Calculations on KRbSn<sub>2</sub>S<sub>2</sub>O in #12 with SCAN (remark: doubtful: it includes the strain energy of another functional's geometry) yield a formation energy per atom of -1.09 eV/atom.
With r2SCAN+U+rVV10, we obtain for Cs2NiMnBr6 in R-3m a formation energy per atom of -1.44 eV/atom.
Calculations on PbZn2SnS4 in Pmmm with revTPSS (remark: doubtful: it includes the strain energy of another functional's geometry) yield a formation energy per atom of -0.35 eV/atom.
With MS2, we obtain for MgTlAlTe<sub>4</sub> in #82 (remark: doubtful: it includes the strain energy of another functional's geometry) a formation energy per atom of -0.47 eV/atom.
With r2SCAN+U, we obtain for Li3MnTeO6 in C2 a formation energy per atom of -1.92 eV/atom.
Calculations on RbSc(SeO<sub>3</sub>)<sub>2</sub> in #186 with RPBE yield a formation energy per atom of -1.61 eV/atom.
With r²SCAN, we obtain for Sr<sub>2</sub>NiSi<sub>3</sub> in #189 a formation energy per atom of -0.53 eV/atom.
Calculations on PaSiSe in Immm with r²SCAN yield a formation energy per atom of -0.80 eV/atom.
With r²SCAN, we obtain for Mg6PdGa2 in P-62m a formation energy per atom of -0.29 eV/atom.
With r²SCAN, we obtain for Fe2PdAs2 in I4/mmm a formation energy per atom of 0.12 eV/atom.
In the lab, Li2CO3 (C2/c) shows a formation enthalpy of -1200 kJ/mol (thermochemical compilation). Calculations on zabuyelite (Li2CO3) in C2/c with optB86b-vdW yield a formation energy per atom of -2.01 eV/atom.
With r2SCAN+rVV10, we obtain for CdSn<sub>2</sub>O<sub>2</sub>IBr in #8 a formation energy per atom of -1.13 eV/atom.
With r2SCAN+rVV10, we obtain for Cs<sub>4</sub>Fe<sub>3</sub>AuAl<sub>3</sub>H<sub>18</sub> in #10 a formation energy per atom of -0.21 eV/atom.
Calculations on BaGa2Se4 in Cccm with r²SCAN yield a formation energy per atom of -1.28 eV/atom.
With r²SCAN, we obtain for Ti<sub>4</sub>MoBi in #12 a formation energy per atom of -0.13 eV/atom.
Calculations on Cs2Ni2CoS4 in Fmmm with PBEsol yield a formation energy per atom of -0.77 eV/atom.
With r2SCAN+U+rVV10, we obtain for CsK<sub>2</sub>MnBr<sub>5</sub> in #140 a formation energy per atom of -1.77 eV/atom.
With HSE06, we obtain for Ag<sub>2</sub>GaBTe<sub>4</sub> in #82 a formation energy per atom of -0.15 eV/atom.
With r2SCAN+rVV10, we obtain for La<sub>4</sub>IrTe<sub>3</sub> in #13 a formation energy per atom of -1.59 eV/atom.
With r2SCAN+U, we obtain for iron(II) diphosphate (Fe<sub>2</sub>P<sub>2</sub>O<sub>7</sub>) in #14 a formation energy per atom of -2.23 eV/atom.
With PBEsol, we obtain for Ir<sub>5</sub>Cu<sub>2</sub>Ni in #166 a formation energy per atom of 0.32 eV/atom.
Calculations on C<sub>10</sub>H<sub>10</sub>Cl<sub>4</sub>OTi<sub>2</sub> in #14 with r2SCAN+rVV10 yield a formation energy per atom of -0.59 eV/atom.
With r²SCAN, we obtain for Mg4ZrAg in P4/mmm a formation energy per atom of -0.07 eV/atom.
With PBEsol, we obtain for CaLa<sub>2</sub>Pt<sub>2</sub> in #127 a formation energy per atom of -0.90 eV/atom.
With r²SCAN, we obtain for Ni<sub>8</sub>Pt<sub>6</sub>Ga in #2 a formation energy per atom of -0.16 eV/atom.
With r²SCAN, we obtain for Hf<sub>2</sub>V<sub>3</sub>Ga in #166 a formation energy per atom of -0.19 eV/atom.
With r2SCAN+U, we obtain for silver chromium dioxide (AgCrO<sub>2</sub>) in #13 a formation energy per atom of -1.65 eV/atom.
With PET-OMat-S+D3(BJ) (machine-learned potential), we obtain for Sc<sub>5</sub>YN<sub>6</sub> in #123 a formation energy per atom of -2.06 eV/atom.
With r²SCAN, we obtain for ZrMo<sub>2</sub>NbN<sub>4</sub> in #123 a formation energy per atom of -0.83 eV/atom.
With r²SCAN, we obtain for MgAu2 in Cmcm a formation energy per atom of -0.47 eV/atom.
Calculations on Li<sub>2</sub>DyErS<sub>4</sub> in #10 with r²SCAN yield a formation energy per atom of -2.13 eV/atom.
Calculations on Ba<sub>6</sub>HfO<sub>8</sub> in #225 with OFR2 yield a formation energy per atom of -2.89 eV/atom.